DFT-HSE06 predicts that SnH3SBr3 [Pmc21] has a calculated VBM–CBM gap of 1.39 eV.

DFT-r2SCAN predicts that AlRu5W2B2 [P4/mbm] has a ħω_p (intraband, unscreened) of 3.30 eV, a minimum unscreened plasma energy over polarizations of 1.52 eV, a lowest plasmon excitation energy of 9.91 eV, a percentage of solar radiation absorbed by an opaque slab of 45 %, a luminous transmittance of a 10 nm thick film of 15 % and a hyperbolic spectral bandwidth Δ(ħω) of 0.00 eV.

DFT-HSE06 gives the (10-11) surface of SrZn2As2 [P-3m1] (ending in Zn over As, from the bulk band edges) an E_vac − E_VBM of 3.89 eV.

DFT-r2SCAN gives Zr3ScN4 [R-3m] (spin-orbit: if heavy) a r2SCAN square-wire resistivity ρ (w = 8 nm, T = 300 K, any SOC correction included) of 25.6 uOhm cm.

r2SCAN+rVV10 predicts that Rb4SiTe4 [P42/nmc] has an average second-order on-site IFC of Rb atoms of 25 N/m, an average second-order on-site IFC of Si atoms of 174 N/m and an average second-order on-site IFC of Te atoms of 72 N/m.

DFT-r2SCAN gives Pd8AuAl2 [Immm] a Pd 4d PDOS at EF (states/eV/Pd atom) of 0.32, an Au 5d PDOS at EF (states/eV/Au atom) of 0.18 and an Al 3p PDOS at EF (states/eV/Al atom) of 0.28.

r2SCAN+rVV10 predicts that ScCr3As3 [C2/m] (remark: the magnetic order is undecided) has a maximum local magnetic moment of 3.24 μB, a magnetisation μ0M of 0.43 T and a magnitude of the spin polarisation of the Fermi-level density of states of 12 %.

WC gives a (100) slab of SnSrS2 [Pmn21] (4.1 Å thick film) a CBM depth below vacuum of 2.52 eV.

PET-OMat-S (machine-learned potential) gives GaPd2La [R-3m] an incompressibility of 82 GPa.

DFT-PBEsol predicts that indium(III) sulfide [Cc] (uniaxial strain ε = -3% along [010]) has a mean atomic volume of 25.3 Å^3/atom. When unstrained In2S3 (R-3c) is measured, the volume is 21.83 Å³/atom (diffraction).

HSE06+SOC gives the interface of Hg0.1875Mg0.8125S with AlAs0.25P0.75 on Ge(110) a valence-band edge of the first layer above that of the second layer of -1.331 eV, a calculated Eg(first layer) of 3.204 eV and a calculated Eg(second layer) of 1.984 eV.

r2SCAN+rVV10 gives C18H18N2S2 [Cc] an energy above the convex hull of 157 meV per atom, a cohesion energy of 4.94 eV/atom and a density ρ of 1.38 g/cc.

DFT-r2SCAN gives a disordered solid solution of Pt0.733Ag0.267S [P42/mmc] a mixing enthalpy ΔH_mix of 12.5 meV per atom, a mixing enthalpy interaction parameter of 0.128 eV per shared site, a net spin magnetization of 0.01 μB/atom, a density ρ of 8.60 g/cc and a departure of the cell volume from Vegard's law (positive if larger) of 0.3 %.

DFT-r2SCAN predicts that ReMgSr2O6 [I4/m] has an interband ε2 at 3 eV of 0.53 and an interband ε2 at 5 eV of 2.6.

DFT-HSE06 predicts that CoAs2O6 [P-31m] has an optical dielectric constant of 3.80, an optical refractive index of 1.95, an optical anisotropy Δn of 0.140, a below-bandgap Fresnel reflectance of 0.104 and an electronic part of the polarisability (αel) of 10.3 Å³ per formula unit.

r2SCAN+D3(BJ) gives C6H4N2Se [P21/c] a d_max from C to its first coordination shell of 1.389 Å.

r2SCAN+U gives a disordered solid solution of Ta2V0.083Mg0.917O6 [P42/mnm] a mixing enthalpy ΔH_mix of 0.1 meV per atom, a mixing enthalpy interaction parameter of 0.011 eV per shared site, a net spin magnetization of 0.03 μB/atom, a density ρ of 7.83 g/cc and a departure of the cell volume from Vegard's law (positive if larger) of 0.0 %.

r2SCAN+rVV10 gives a (10-10) slab of TcMo [P-3m1] an E_vac − EF of 4.44 eV.

DFT-r2SCAN gives ZrNi2 [Cmcm] (remark: metallic, and in good metals electrons carry most of the heat) a B/G of 3.44, a compressional wave velocity of 5.46 km s⁻¹, a sound velocity vT (shear mode) of 2.50 km s⁻¹, a mean sound velocity vm of 2.82 km s⁻¹, a Debye temperature (ΘD) of 347 K and a κL,min of 0.99 W/(m K).

r2SCAN+rVV10 predicts that Y5SrSe6 [C2/m] has a σ_abs/V for a small spherical nanoparticle in water at λ = 400–700 nm of 46 μm²/μm³ and a σ_abs/V for a small spherical nanoparticle in water at λ = 700–1350 nm of 7.5 μm²/μm³.

DFT-r2SCAN gives Ru3Mn3MgAs4 [P-6m2] a Mn 3d PDOS at EF (states/eV/Mn atom) of 0.18, a Ru 4d PDOS at EF (states/eV/Ru atom) of 0.67, an As 4s PDOS at EF (states/eV/As atom) of 0.032 and an As 4p PDOS at EF (states/eV/As atom) of 0.16.

DFT-HSE06 predicts that Ga on N's site in zinc-blende GaN [F-43m] (remark: further charges may be stable) has a (0/−) charge transition level above the VBM of 2.79 eV.

DFT-r2SCAN predicts that a film of NbRh3 on ZnS(110) has a specific interfacial energy of 1.17 J m-2.

r2SCAN+rVV10 gives amorphous In75Sn15Hf10 oxide (remark: a learned potential made the glass) a density ρ of 6.994 g/cc, a modulus of elasticity of 105.307 GPa, a mean coordination of the cations of 5.688, an average bond length d_avg of 2.133 Å and a formation energy per atom (E_form) of -1.980 eV/atom.